Formula & Symmetry & Method & Theoretical VBM–CBM gap [eV] & experimental value \\
\hline
S1 Se1 Sn1 & Pmn2$_1$ & r²SCAN+rVV10 & 0.92 & S1 Se1 Sn1 (alloy, P-3m1): band gap 1.59 eV (nanostructure, diffuse reflectance) \\
Ti4WIn3 & P4/mmm & DFT-r2SCAN & 0.00 & - \\